* NaBaCoH6 [F-43m]: vdW-DF2 (remark: without LO-TO splitting) highest phonon wavenumber at q = 0 (without LO–TO splitting) 1683 cm-1
* ε-indium monoselenide, ε_[0001] = +2.4%, uniaxial: rVV10 (remark: doubtful: differences from other cells or methods may come from unequal k-meshes, smearings or other settings; without LO-TO splitting) highest phonon wavenumber at q = 0 (without LO–TO splitting) 212 cm-1; vs measured: unstrained InSe (P-6m2): highest zone-centre phonon 226 cm⁻¹ (Raman scattering)
* AgCoB [P4/nmm]: DFT-PBEsol (remark: without LO-TO splitting) highest phonon wavenumber at q = 0 (without LO–TO splitting) 565 cm-1
* CoN [F-43m], at 6 GPa: MACE-MPA-0 (machine-learned potential) (remark: without LO-TO splitting) highest phonon wavenumber at q = 0 (without LO–TO splitting) 290 cm-1
* B₅P₃AsSb [R3m]: DFT-r2SCAN (remark: without LO-TO splitting) highest phonon wavenumber at q = 0 (without LO–TO splitting) 809 cm-1
* YPt₂Cu [I4/mmm]: PET-OMAD-S (machine-learned potential) (remark: without LO-TO splitting) highest phonon wavenumber at q = 0 (without LO–TO splitting) 205 cm-1
* Ag₂MgI₄ [P4̄2m]: DFT-r2SCAN (remark: without LO-TO splitting) highest phonon wavenumber at q = 0 (without LO–TO splitting) 255 cm-1
* BaYCuTeSe₂ [Cmcm]: r2SCAN+rVV10 (remark: has imaginary modes; without LO-TO splitting) highest phonon wavenumber at q = 0 (without LO–TO splitting) 202 cm-1
* MgZnSn2As4 [I-4], +2% biaxial strain in the (100) plane, other dimensions held: PET-OMat-S (machine-learned potential) (remark: without LO-TO splitting) highest phonon wavenumber at q = 0 (without LO–TO splitting) 269 cm-1
* Ba₂CdIn [Fm3̄m]: PET-OMAD-S (machine-learned potential) (remark: without LO-TO splitting) highest phonon wavenumber at q = 0 (without LO–TO splitting) 89 cm-1
* LiS [P-1]: DFT-PBEsol (remark: without LO-TO splitting) highest phonon wavenumber at q = 0 (without LO–TO splitting) 433 cm-1
* ZrIrP [F4̄3m]: DFT (LDA) (remark: without LO-TO splitting) highest phonon wavenumber at q = 0 (without LO–TO splitting) 260 cm-1
* Cd₃ZnS₃Se [P3m1]: Stillinger-Weber (force field) (remark: without LO-TO splitting) highest phonon wavenumber at q = 0 (without LO–TO splitting) 440 cm-1
* ZrTiSi₂ [Pmn2₁]: PET-MAD-S 1.6 (machine-learned potential) (remark: without LO-TO splitting) highest phonon wavenumber at q = 0 (without LO–TO splitting) 419 cm-1
* In₂Te₂BrI [Cm]: optPBE-vdW (remark: without LO-TO splitting) highest phonon wavenumber at q = 0 (without LO–TO splitting) 213 cm-1
* Cs3TaO4 [P63mc]: PBE0 (remark: without LO-TO splitting) highest phonon wavenumber at q = 0 (without LO–TO splitting) 845 cm-1
* Ti₅Ru₃ [P4/mmm]: MACE-MPA-0 (machine-learned potential) (remark: without LO-TO splitting) highest phonon wavenumber at q = 0 (without LO–TO splitting) 313 cm-1
* wurtz-stannite ZnAg₂SiS₄: DFT-r2SCAN (remark: without LO-TO splitting) highest phonon wavenumber at q = 0 (without LO–TO splitting) 527 cm-1
* BaFe₂Se₃ [Pm]: r2SCAN+rVV10 (remark: without LO-TO splitting) highest phonon wavenumber at q = 0 (without LO–TO splitting) 299 cm-1; vs measured: BaFe2Se3 (Pnma): highest zone-centre phonon 296.5 cm⁻¹ (single crystal, 20 K, polarised Raman scattering)
* Tl₃OCl [C2/m]: r2SCAN+rVV10 (remark: without LO-TO splitting) highest phonon wavenumber at q = 0 (without LO–TO splitting) 286 cm-1
* SrCuBiF [P4/nmm]: DFT-HSE06 (remark: without LO-TO splitting) highest phonon wavenumber at q = 0 (without LO–TO splitting) 290 cm-1
* 4H-silicon carbide, initial space group P63mc: DFT-PBEsol (remark: without LO-TO splitting) highest phonon wavenumber at q = 0 (without LO–TO splitting) 907 cm-1; vs measured: SiC (3-layer polytype, F-43m): highest zone-centre phonon 795 cm⁻¹ (Raman)
* NaScBi₂O₆ [R3], (0001) biaxial strain, ε = -1.5%: r2SCAN+D3(BJ) (remark: without LO-TO splitting) highest phonon wavenumber at q = 0 (without LO–TO splitting) 586 cm-1
* TaAu [Cmme], external pressure of 10 GPa: DFT-PBEsol (remark: without LO-TO splitting) highest phonon wavenumber at q = 0 (without LO–TO splitting) 202 cm-1